DFT results

Cs3Mg2F7 in I4/mmm / DFT-r2SCAN / formation energy -3.40 eV per atom
RbBrO3 in R3m / r²SCAN+rVV10 / formation energy -0.73 eV per atom [measured: formation enthalpy = -367 kJ/mol (298.15 K)]
V2OBr4 in C2/m / r²SCAN+rVV10 / formation energy -1.56 eV per atom
monoclinic ThC2 / DFT-r2SCAN / formation energy -0.39 eV per atom [measured: formation enthalpy = -117.2 kJ/mol (monoclinic, 298 K)]
Pd3SnPo in P-6m2 / DFT-r2SCAN / formation energy -0.32 eV per atom
Sr3Hg6Cd5Te2 in R-3m / r²SCAN+rVV10 / formation energy -0.61 eV per atom
Si2Te3I2 in C2/m / r²SCAN+D4 / formation energy -0.16 eV per atom
TlNbOF4 in Ama2 / r²SCAN+rVV10 / formation energy -2.97 eV per atom
SrCu2O2 in I4_1/amd / r²SCAN+rVV10 / formation energy -1.55 eV per atom
RbCu3Br2Cl2 in C2 / r²SCAN+rVV10 / formation energy -0.86 eV per atom
LaCoC2 in Cc / DFT-r2SCAN / formation energy -0.31 eV per atom
ZrMoC2 in P-6m2 / DFT-PBEsol / formation energy -0.47 eV per atom
Cr4AlN3 in P6_3/mmc / DFT-PBEsol / formation energy -0.47 eV per atom
NiFeOF3 in Amm2 / DFT-PBE / formation energy -1.69 eV per atom
RbO3F in R3m / revPBE+D3(BJ) / formation energy -0.47 eV per atom
Tl2HgTe4 in I-42d / r²SCAN+rVV10 / formation energy -0.08 eV per atom
CsPtAg in P4/mmm / DFT-r2SCAN / formation energy 0.56 eV per atom
PdPtCl6 in C2/c, no spin / r²SCAN+rVV10 / formation energy -0.68 eV per atom
FeB in I4_1/amd / DFT-PBE / formation energy -0.39 eV per atom [measured: FeB (Pnma): formation enthalpy = -73 kJ/mol (quoted from thermochemical reference data)]
BaSrZnAs2 in P3m1 / DFT-PBEsol / formation energy -0.80 eV per atom
TiAgGa2 in I-4m2 / PET-OMat-S (machine-learned potential) / formation energy -0.15 eV per atom
K2TaCl6 in P2_1/c / r²SCAN+rVV10 / formation energy -1.96 eV per atom [measured: K2TaCl6 (phase not stated): formation enthalpy = -1648 kJ/mol (single crystal, 298 K)]
BaGa2Se4 in Cccm / DFT-PBE / formation energy -1.10 eV per atom
PbPdS in P2_13 / r²SCAN+rVV10 / formation energy -0.45 eV per atom
Heusler LiAg2Sn in Fm-3m / DFT-PBEsol / formation energy -0.26 eV per atom
Ti2RuCu in P4mm / DFT-PBE (remark: doubtful: it includes the strain energy of another functional's geometry) / formation energy -0.19 eV per atom
Nb2Pt3Sn3 in R3m / DFT-r2SCAN / formation energy -0.43 eV per atom
YInN2 in P3m1 / MACE-MPA-0 (machine-learned potential) / formation energy -0.75 eV per atom
TiVAs2 in P-3m1 / DFT-r2SCAN / formation energy -0.85 eV per atom
Nb2Hf2C3 in I4/mmm / SevenNet-0 (machine-learned potential) / formation energy -0.68 eV per atom
BiSeCl in Pnma / r²SCAN+rVV10 / formation energy -0.77 eV per atom
NiCrVO5 in C2/c / r²SCAN+U / formation energy -2.06 eV per atom